ThC<sub>2</sub> [No. 15] | r²SCAN+rVV10 | formation energy from the elements -0.4 eV atom⁻¹; vs experimental value: ThC2 (monoclinic, C2/c): formation enthalpy -117.2 kJ/mol (298 K)
Nb<sub>2</sub>ZrCN<sub>2</sub> [No. 139] | r2SCAN meta-GGA | formation energy from the elements -1.1 eV atom⁻¹
ZnFe<sub>3</sub>H [No. 221] | r2SCAN meta-GGA | formation energy from the elements 0.0 eV atom⁻¹
V2FeB6 [R-3m] | r2SCAN meta-GGA | formation energy from the elements -0.5 eV atom⁻¹
ReTiLaKO<sub>6</sub> [No. 131] | r2SCAN meta-GGA | formation energy from the elements -2.8 eV atom⁻¹
Sc<sub>2</sub>ZrB<sub>6</sub> [No. 166] | DFT (PBEsol) | formation energy from the elements -1.0 eV atom⁻¹
Fe<sub>3</sub>NaCs<sub>2</sub>O<sub>6</sub> [No. 4] | r2SCAN meta-GGA | formation energy from the elements -1.8 eV atom⁻¹
MgZn2Se3 [I-4m2] | DFT-LDA | formation energy from the elements -0.8 eV atom⁻¹
TiS<sub>2</sub> [No. 166] | r²SCAN+D4 | formation energy from the elements -1.5 eV atom⁻¹; vs experimental value: TiS2 (α, P-3m1): formation enthalpy -97.3 kcal/mol (298 K)
ZrTaN2 [P63/mmc] | r2SCAN meta-GGA | formation energy from the elements -1.5 eV atom⁻¹
Cs<sub>6</sub>O<sub>2</sub>Te [No. 157] | r²SCAN+rVV10 | formation energy from the elements -1.2 eV atom⁻¹
antifluorite Li<sub>2</sub>Te | r²SCAN+rVV10 | formation energy from the elements -1.2 eV atom⁻¹; vs experimental value: formation enthalpy -85 kcal/mol (298 K)
BiKTe [No. 129] | r²SCAN+rVV10 | formation energy from the elements -0.5 eV atom⁻¹
Cr<sub>2</sub>La<sub>2</sub>O<sub>3</sub>Se<sub>2</sub> [No. 139] | r2SCAN meta-GGA | formation energy from the elements -2.5 eV atom⁻¹
ordered Si<sub>0.5</sub>Ge<sub>0.5</sub> [No. 187] | MS2 | formation energy from the elements 0.0 eV atom⁻¹
wurtzite LiF | HSE06 hybrid DFT | formation energy from the elements -3.1 eV atom⁻¹; vs experimental value: LiF (Fm-3m): formation enthalpy -616.9 kJ/mol (298 K, NIST-JANAF thermochemical tables)